Calculated properties

- tetragonal Al₄ZnPd₃Ca₂ (P4̄m2, No. 115): DFT-r2SCAN enthalpy of formation -0.7 eV/atom
- ferroelectric lithium metatantalate (R3c, No. 161): r²SCAN+D4 enthalpy of formation -3.0 eV/atom; vs experiment: formation enthalpy -1416 kJ/mol (rhombohedral, powder, 298 K, oxide melt solution calorimetry with thermochemical cycle)
- triclinic C₁₀H₁₄B₂Cl₄N₂O₄Pt (P1̄, No. 2): r²SCAN+rVV10 enthalpy of formation -0.6 eV/atom
- rhombohedral C₂NF₃ (R3m, No. 160): HSE06+D3 enthalpy of formation -0.9 eV/atom